With r2SCAN, we obtain for 211 MAX phase AlCNb2 (at 6 GPa) a volume of 14.1 Å³/atom.
With PBE, we obtain for Bi2Ca4N in No. 139 a volume of 27.5 Å³/atom.
With r2SCAN, we obtain for EuCo2GeSi in I4mm a volume of 15.9 Å³/atom.
With PBE, we obtain for cubic NaO3Ta in No. 221 a volume of 12.6 Å³/atom. When it is measured, the volume is 12.15 Å³/atom (diffraction).
With r²SCAN+rVV10, we obtain for Br2Fr2I4Po in No. 139 a volume of 43.4 Å³/atom.
Calculations on CrV3 in No. 225 with SevenNet-l3i5 (machine-learned potential) yield a volume of 12.9 Å³/atom.
With r2SCAN, we obtain for Hf2N4NbTi in No. 119 a volume of 10.9 Å³/atom.
Calculations on half-Heusler MnRuSb with r2SCAN yield a volume of 18.7 Å³/atom.
Calculations on InSSeTl in No. 186 with r²SCAN+rVV10 yield a volume of 25.1 Å³/atom.
Calculations on WOsSi in Cmcm with r2SCAN yield a volume of 14.0 Å³/atom.
Calculations on NaNi2TeO6 in P1 with r²SCAN+rVV10 yield a volume of 10.5 Å³/atom.
With r2SCAN, we obtain for AsCdInS in No. 160 a volume of 27.1 Å³/atom.